Computed values

We ran DFT (r2SCAN) on TiNbCN (space group R3m) and found that its density is 6.65 g/cm³, its cohesive energy is 7.11 eV/atom and its states at Fermi level is 0.385 per eV per atom.
When otavite (CdCO3) (space group R-3c, #167) is calculated with DFT (PBEsol) (remark: without LO-TO splitting), the highest zone-center phonon frequency is 1389 cm-1. As measured, it has a highest zone-centre phonon of 1393 cm⁻¹ (powder, Raman at ambient conditions).
When HfO2 (space group P4/nmm) is calculated with hybrid DFT (HSE06), the computed least direct gap is 4.76 eV, the density is 11.38 g/cm³ and the energy above competing phases is 251 meV/atom. As measured, HfO2 (monoclinic, P21/c) has a smallest direct gap of 5.61 eV (powder, 300 K, diffuse reflectance). As measured, HfO2 (tetragonal, P42/nmc) has a density of 10.01 g/cm³ (high-temperature phase).
When Tl2ThUO6 (space group Fm-3m, #225) is calculated with r2SCAN+U, the shear modulus is 50 GPa and the Young's modulus is 134 GPa.
When BN (space group F-43m) is calculated with DFT (PBEsol), the lattice constant a is 3.607 Å, the density is 3.511 g/cm³, the mean distance to the nearest neighbour is 1.562 Å, the shortest distance from N to its first shell of neighbours is 1.562 Å and the longest distance from N to its first shell of neighbours is 1.562 Å. Experimentally, BN (F-43m) has a = 3.62 Å (zincblende, 298 K) and a density of 3.47 g/cm³ (zinc blende (c-BN)).
We ran DFT (r2SCAN) on ordered Cd0.5Zn0.5GeO3 (space group C2/c, #15) and found that its net magnetic moment is 0.00 μB/atom.
When a sheet of tetragonal AgI (space group P4/nmm) (1 layer) is calculated with MACE-MPA-0+D3(BJ) (machine-learned potential), the cleavage energy is 0.26 J/m2.
When HfSiC2 (space group P3m1, #156) (under uniaxial strain of +3% in the [1-100] direction) is calculated with DFT (PBE), the energy relative to the unstrained cell is 7.339 meV/atom and the uniaxial stress, positive in tension is 5.889 GPa.
When ferroelectric orthorhombic ZrO2 (under uniaxial strain of +1.2% in the [100] direction) is calculated with rigid-ion Morse (force field), the energy relative to the unstrained cell is 2.134 meV/atom and the uniaxial stress, positive in tension is 4.909 GPa.
When fcc Cu is calculated with DFT (PBE), the density of states within about 0.2 eV of the Fermi level is 0.298 states/eV per atom, the mean Fermi velocity is 10.90 10⁵ m/s, the Drude plasma energy (mean over directions) is 9.088 eV and the resistivity times mean free path, ρλ (mean over directions) is 6.527 10⁻¹⁶ Ω m². Experimentally, Cu (Fm-3m) has a plasma energy of 8.7 eV (Drude fit with constant interband permittivity).
We ran DFT (r2SCAN) on Cu2CoMnS4 (space group I-42m, #121) and found that its formation energy is -0.54 eV/atom.
When Ni2AlSi3 (space group P-4m2, #115) is calculated with DFT (r2SCAN), the density is 4.78 g/cm³, the energy above competing phases is -27 meV/atom, the cohesive energy is 4.96 eV/atom and the states at Fermi level is 0.17 per eV per atom.